First-principles data

Na₂TlInO₄ (P2/m, no. 10) by r2SCAN → effective electron mass at 3° to the a direction 0.27 m_e, electron m* (∥ b) 0.28 m_e, me* at 3° from the ab-plane normal 0.34 m_e
La₃Al₁₁ (Immm, no. 71), (011)-oriented surface, outermost layer a half-occupied layer of Al, subsurface Al and La by r2SCAN → work function 3.87 eV
BaIrAl₂ (Cmcm, no. 63) by r2SCAN → modulus of elasticity in shear 33.8 GPa, elastic modulus (E) 86.4 GPa, Poisson's ratio 0.28, mass density 6.63 g/cm³, incompressibility K 61.7 GPa, universal anisotropy index (5G_V/GR + KV/KR − 6) 1.5
ScTiSe₃ (C2/m, no. 12) by r2SCAN → ΔEf -1.59 eV per atom
Sc₂In₄O₉ (P3̄c1, no. 165), Mg replacing In, Wyckoff position 4d (1/3, 2/3, 0.31) by r²SCAN with HSE06 band edges → luminescence band width at room temperature for capture of an electron by the defect with charge 0 0.65 eV
C₁₆H₁₂N₆O₂ (P2₁/c, no. 14) by HSE06 → computed minimum direct band gap 4.51 eV, computed Eg (with SOC) 4.28 eV
åkermanite (Ca₂MgSi₂O₇), conduction electrons by HSE06 + SOC → (S²σ/τ)_max at room temperature 2.9 ×10¹⁰ W/(m K² s), (S²σ/τ)_max at T = 600 K 8.0 ×10¹⁰ W/(m K² s), (S²σ/τ)_max at T = 900 K 14 ×10¹⁰ W/(m K² s)
CsCdUI6 (P312) by HSE06 → largest sphere-integrated U moment magnitude 2.86 μB
Te₂SO₇ (Pmn2₁, no. 31), conduction electrons by HSE06 + SOC → Seebeck coefficient at 900 K and a carrier concentration of 1e+18 cm⁻³ -758 μV/K, Seebeck coefficient at 900 K and a carrier concentration of 1e+19 cm⁻³ -560 μV/K, Seebeck coefficient at 900 K and a carrier concentration of 1e+20 cm⁻³ -363 μV/K, Seebeck coefficient at 900 K and a carrier concentration of 1e+21 cm⁻³ -174 μV/K
Tl₄CaCdO₈ (R3m, no. 160) by r2SCAN → ΔEf -1.17 eV per atom
LiNbO3-type MgTiO3 (R3c) by rigid-ion Morse (force field) → volume per atom 10.3 Å3/atom [experiment: MgTiO3 (R-3): volume 10.25 Å³/atom (diffraction)]
Ba₂AlSbTe₅ (Pnma, no. 62) by r²SCAN+rVV10 → mass density 5.41 g/cm³, energy above the convex hull of competing phases -18 meV/atom, E_coh per atom 3.79 eV per atom